Computed values

crystal & space group & system & measured & method & remark & result \\
\hline
L10 MnIr & P4/mmm & (100) surface, ending in half a plane of Mn over Ir & - & r2SCAN & - & Δz of surface Mn (positive away from the slab center) -0.14 Å \\
(10-10)-oriented hexagonal AgLuSn surface & #189 & terminated by a half layer of AgLuSn over Ag & - & r2SCAN & - & E$_{surf}$ 1.23 J m-2 \\
(111)-oriented cubic AlNb$_6$Sb surface & #200 & - & - & PBEsol & - & workfunction 3.78 eV \\
Mg2Cd2TeSe3 & Cm & - & - & revM06 & doubtful: it includes the strain energy of another functional's geometry & total-energy difference E − E(ordered C2) 1.639 meV per atom \\
WRh4 & I4/mmm & - & - & HSE06 & - & ΔH$_f$ -0.11 eV per atom \\
monoclinic Ba$_2$GeSe$_6$Si & #5 & - & - & PBEsol & - & V/N 28.1 A^3/atom \\
monoclinic MnO$_6$PtSb & #7 & - & - & HSE06 & - & calculated minimum vertical gap between the valence and conduction bands 1.96 eV \\
BaAu2Al2 & I4/mmm & - & - & r2SCAN & - & absolute value of eQV_zz/h at the aluminum nucleus 2.27 MHz; highest-frequency Al NQR line 0.681 MHz \\
α-CO & - & -2.4% strain applied along the [001] axis & CO (P213): refractive index 1.3 (film, at 632.8 nm, 20 K, laser interferometry) & HSE06+D3 & - & photon energy at which the absorption coefficient reaches 10 μm⁻¹ 8.009 eV; reflectance (589 nm) 2.113 %; 589 nm refractive index 1.340; extinction coefficient k at 589 nm 0.000; 193 nm refractive index 1.455; extinction coefficient k at 193 nm 0.000 \\
orthorhombic InO$_6$Sc$_3$ & #54 & - & - & r2SCAN & - & shear modulus G 78 GPa; elastic modulus 205 GPa \\
cubic Cd$_6$O$_8$Ti & #225 & - & - & r2SCAN & - & average electron effective mass 0.22 m0 \\
Ca3Pd2Ga3Ge & P-62m & - & - & r2SCAN & - & electric field gradient (EFG) V$_{zz}$ at calcium nuclei -1.14 ×10²¹ V/m²; quadrupole asymmetry parameter for calcium 0.97; absolute value of eQV_zz/h at the calcium nucleus 1.13 MHz; highest-frequency Ca NQR line 0.217 MHz; electric field gradient (EFG) V$_{zz}$ at palladium nuclei 13.5 ×10²¹ V/m²; quadrupole asymmetry parameter for palladium 0.00 \\
Zr8Mn & I4/mmm & - & - & r2SCAN & - & bulk elastic modulus 87 GPa \\
monoclinic CaPZn & #12 & uniaxial ε_[010] = +3%, ε$_⊥$ = 0 & - & PET-MAD-S 1.6+D3(BJ) (machine-learned potential) & without LO-TO splitting & highest phonon wavenumber at q = 0 (without LO–TO splitting) 281 cm⁻¹ \\
tetragonal Cu$_2$LaSi$_2$ & #139 & - & - & r2SCAN & - & ħω_p 5.0 eV; rms Fermi velocity √⟨v_F²⟩ 0.76 ×10⁶ m/s; logarithmic average phonon frequency ω$_{log}$ 19 meV; Allen–Dynes root-mean-square phonon frequency ω$_2$ 26 meV; λ⟨ω²⟩ 190 meV²; median phonon energy weighted by α²F(ω)/ω 17 meV \\
tetragonal Ge$_2$PdPtSr & #119 & - & - & r2SCAN & - & absolute value of eQV_zz/h at the palladium nucleus 52.0 MHz; highest-frequency Pd NQR line 15.6 MHz; electric field gradient (EFG) V$_{zz}$ at germanium nuclei 6.19 ×10²¹ V/m²; quadrupole asymmetry parameter for germanium 0.19; absolute value of eQV_zz/h at the germanium nucleus 29.3 MHz; highest-frequency Ge NQR line 4.87 MHz \\
cubic C & #227 & sodium at a substitutional site & - & r2SCAN with HSE06 band edges & - & N$_{unpaired}$ (q = +2) 1; N$_{unpaired}$ (q = +1) 2; N$_{unpaired}$ (q = 0) 3; N$_{unpaired}$ (q = -1) 2; N$_{unpaired}$ (q = -2) 1; N$_{unpaired}$ (q = -3) 0.00 \\
(021)-oriented orthorhombic Ge$_2$Sc surface & #63 & terminated by Ge over Ge and Sc & - & r2SCAN & - & E$_{surf}$ 1.14 J m-2 \\
monoclinic Al$_2$GaP$_3$ & #9 & native aluminum interstitial & - & r2SCAN with HSE06 band edges & further charges may be stable & ZPL (e⁻ capture at q = +3) 1.17 eV; relaxation energy for electron capture in charge state +3 0.09 eV; luminescence peak if a centre of charge +3 captures an electron radiatively 1.08 eV; PL FWHM (300 K, electron capture, initial charge +3) 0.16 eV \\
cubic Ni$_4$YZr & #216 & - & - & r2SCAN & - & electric field gradient (EFG) V$_{zz}$ at yttrium nuclei 0.00 ×10²¹ V/m²; electric field gradient (EFG) V$_{zz}$ at zirconium nuclei 0.00 ×10²¹ V/m²; electric field gradient (EFG) V$_{zz}$ at nickel nuclei -3.03 ×10²¹ V/m²; quadrupole asymmetry parameter for nickel 0.00; absolute value of eQV_zz/h at the nickel nucleus 11.9 MHz; highest-frequency Ni NQR line 5.94 MHz \\
orthorhombic O$_6$Rh$_3$Sc & #65 & - & - & r2SCAN & - & mean Bader basin volume V$_{Bader}$ of Sc 8.7 Å^3; mean Bader basin volume V$_{Bader}$ of Rh 13.0 Å^3; mean Bader basin volume V$_{Bader}$ of O 10.5 Å^3 \\
CsAgZrSe2S & P21/m & - & - & r2SCAN+rVV10 & - & energy above the hull (EAH) 18 meV per atom; atomisation energy per atom 4.38 eV per atom; density ρ 5.24 g/cm³ \\
triclinic Li$_4$O$_{10}$V$_5$ & #1 & - & - & r2SCAN+U & - & number of electrons in occupied 3d states per V atom 3.1; vanadium 3d band centre (filled states only, valence band top at zero) -2.85 eV; number of electrons in occupied 2p states per O atom 5.1; oxygen 2p band centre (filled states only, valence band top at zero) -4.43 eV \\
orthorhombic CrHf$_2$N$_4$Ti & #25 & (100) biaxial strain, ε = -0.8% & - & LDA & - & net magnetization 0.23 μ_B/atom \\
monoclinic Ru$_6$Ta$_5$Zr & #10 & - & - & r2SCAN & - & electric field gradient (EFG) V$_{zz}$ at zirconium nuclei 1.85 ×10²¹ V/m²; quadrupole asymmetry parameter for zirconium 0.72; absolute value of eQV_zz/h at the zirconium nucleus 7.89 MHz; highest-frequency Zr NQR line 2.18 MHz \\
tetragonal C$_2$Cr$_2$GeMn$_4$Si & #121 & - & - & r2SCAN+DMFT at 600 K with a fixed double counting & - & magnetic-ion PDOS normalized to the total DOS at the poorer DMFT gap edge (0 when the gap is absent or determined by a wide band) 0.00 % \\
tetragonal GaHfPd$_4$Zn$_2$ & #123 & - & - & r2SCAN & - & number of electrons in occupied 5d states per Hf atom 2.9; occupied Hf 5d band centre relative to E$_F$ -3.35 eV; number of electrons in occupied 4d states per Pd atom 9.3; occupied Pd 4d band centre relative to E$_F$ -3.80 eV; number of electrons in occupied 3d states per Zn atom 10; occupied Zn 3d band centre relative to E$_F$ -7.63 eV \\
Mn3O5F & C2/m & - & - & r2SCAN+U & - & logarithmic derivative of the magnetic moment with respect to volume 0.49; K 204 GPa \\
orthorhombic GeLi$_2$S$_2$Se & #36 & - & - & r2SCAN + spin-orbit coupling & - & VB spin splitting 0.00 meV; spin-orbit-induced spin splitting in the conduction band 18 meV \\
tetragonal Cu$_{11}$Sr & #141 & - & - & r2SCAN & - & shortest Cu–Cu bond length 2.43 Å; closest Sr–Cu contact distance 3.17 Å \\
monoclinic F$_8$Sc$_2$Sr & #12 & lithium incorporated on the strontium sublattice & - & r2SCAN with HSE06 band edges & further charges may be stable & N$_{unpaired}$ (q = 0) 1; N$_{unpaired}$ (q = -1) 0.00 \\
orthorhombic Cu$_3$La$_3$Zn$_8$ & #71 & - & - & r2SCAN & - & plasma energy 3.51 eV; Fermi-surface rms average of v$_F$ 4.06 ×10⁵ m/s; ρλ 17.4 ×10⁻¹⁶ Ω m²; plasma frequency along the direction where it is lowest 2.84 eV; max. plasma freq. 4.26 eV; ρ × λ (best axis) 12.1 ×10⁻¹⁶ Ω m² \\